- ordered Si0.5Ge0.5 [Pmma, no. 51], (100) face, H-capped slab of thickness 7.8 Å: vdW-DF-cx surface ionization energy 4.54 eV
- SnNaN [R3m, no. 160], (11-20) face: r2SCAN+rVV10 surface ionization energy 3.86 eV
- CaSnO3 [R-3], (10-11) surface, 4.5 Å film: HISS+SOC surface ionization energy 6.09 eV [measured: CaSnO3 (Pnma): surface ionisation energy = 8.207 eV (film, 17 nm, in situ UPS)]
- MnCa5O6 [C2/m, no. 12], (51-1) face: r2SCAN surface ionization energy 2.91 eV
- VCaSrF6 [P-31c, no. 163], (10-12) face, 2 F termination above F, from the bulk band edges: HSE06 surface ionization energy 4.51 eV
- CsClF6 [R-3, no. 148], (11-20) face, 7.9 Å thick layer: HSE06 surface ionization energy 8.37 eV
- KAsF6 [R-3, no. 148], (10-11) face, half a layer of K termination above F, from the bulk band edges: HSE06 surface ionization energy 9.44 eV
- Ba2GdNbO6 [I4/m], (110) surface, ending in O over GdNbO2, from the bulk band edges: HSE06 surface ionization energy 6.27 eV
- ordered Ga0.5Al0.5P [I-42d, no. 122], (101) face, half a layer of P termination above Ga, P and Al, from the bulk band edges: HSE06 surface ionization energy 5.43 eV
- Al2Se3 [Imm2, no. 44], (110) face, 7.3 Å thick layer: TASK surface ionization energy 6.66 eV
- smirnite (Bi2O5Te), (120) face, Te termination above BiO, from the bulk band edges: r2SCAN+rVV10 surface ionization energy 5.26 eV
- Ca2ZrO4 [Pbam], (111) surface: r2SCAN surface ionization energy 5.04 eV
- CuCr2O4 [I41/amd], (110) surface, ending in 2 O over 2 Cr, from the bulk band edges: r2SCAN surface ionization energy 5.22 eV
- InTe, atomically thin sheet, using the InSe cell parameters: PBEsol ionization potential 4.81 eV
- K3NS2O6·H2O [P-1], (001) surface, ending in H over KO, from the bulk band edges: r2SCAN surface ionization energy 6.12 eV
- GaCd2AgSe4 [I-42m, no. 121], (101) face, half a layer of Ag termination above Se, from the bulk band edges: r2SCAN+rVV10 surface ionization energy 5.72 eV